First-principles data

Formula & Symmetry & System & Method & Result & observed \\
\hline
GaI (gallium(I) iodide) & Pnma, #62 & - & r2SCAN+rVV10 & heat of formation -0.30 eV/atom & - \\
LiCuS & Cmme, #67 & - & HSE06 & net magnetic moment μ 0.00 μB/atom & - \\
Mn$_2$NiBe$_3$ & P6$_3$/mmc, #194 & - & PBE & heat of formation -0.26 eV/atom & - \\
Ta$_2$O$_3$F$_4$ & P4/mbm, #127 & - & r2SCAN & net magnetic moment μ 0.00 μB/atom & - \\
CoPO$_3$F & P6$_3$mc, #186 & - & r2SCAN+rVV10 & mass per unit volume 3.90 g/cm^3; formation energy ΔE$_{cp}$ relative to the most competing phases 11 meV per atom; crystal binding energy relative to isolated atoms 5.15 eV/atom & - \\
LiBF$_4$ (lithium borofluoride) & I4$_1$/amd, #141 & compare: structure & RPBE against the same structure & RPBE energy relative to the lower-energy structure reported for its trial 32 meV per atom & - \\
RbNa3TiS4 & R3m & - & a fit to the RPA's screening (on r2SCAN's bands) & screening wave vector 1.11 Å⁻¹ & - \\
LiRaH3 & Pm-3m & - & HSE06 & calculated minimum direct band gap 4.18 eV & - \\
ordered Ge$_{0.5}$Si$_{0.5}$O$_2$ & Cmcm, #63 & - & r2SCAN & heat of formation -2.25 eV/atom & - \\
LaAuGe & P6$_3$mc, #186 & - & r2SCAN & unit cell dimension a 4.487 Å; cell length c 8.233 Å; mass per unit volume 9.451 g/cm^3; average nearest-neighbor distance ⟨d$_{NN}$⟩ 2.804 Å; shortest Ge–neighbor distance in the first coordination shell 2.604 Å; maximum first-shell bond length around germanium 2.604 Å & a = 4.462, c = 8.161 Å (diffraction) \\
BaNi$_2$Sb$_2$ & I4/mmm, #139 & - & r2SCAN, from the optical spectrum & Drude plasma frequency 4.07 eV & - \\
Fe4Ni2B3 & I4/mcm & - & r2SCAN & mass per unit volume 7.70 g/cm^3; crystal binding energy relative to isolated atoms 5.39 eV/atom; total DOS at the Fermi energy 0.477 per eV per atom & - \\
RhCuAl$_2$ & P4/mmm, #123 & - & LDA & density of states N(E) averaged over approximately E$_F$ ± 0.2 eV 0.294 states/eV per atom; average Fermi velocity 7.160 10⁵ m/s & - \\
Bi$_2$WO$_6$ (bismuth tungsten oxide) & Fmm2, #42 & - & HSE06 & calculated band gap 3.77 eV & - \\
LiPbCl3 & R3c & - & r2SCAN & mass per unit volume 4.32 g/cm^3; formation energy ΔE$_{cp}$ relative to the most competing phases 24 meV per atom; crystal binding energy relative to isolated atoms 3.30 eV/atom & - \\
ordered Sc$_{0.5}$In$_{0.5}$N & P$\bar{4}$m2, #115 & - & PBEsol & minimum optical phonon frequency ω$_{min}$ at the Γ point (imaginary modes negative) 159.7 1/cm; mean electronic dielectric constant ε$_∞$ 6.869; lattice thermal conductivity (κ$_{xx}$ + κ$_{yy}$ + κ$_{zz}$)/3 at room temperature 54.87 W m-1 K-1; lattice thermal conductivity perpendicular to the c axis at room temperature 63.61 W m-1 K-1; lattice thermal conductivity in the c direction at room temperature 37.40 W m-1 K-1; isotopically pure lattice thermal conductivity κ$_{pure}$ at room temperature, averaged over x, y and z 55.16 W m-1 K-1 & - \\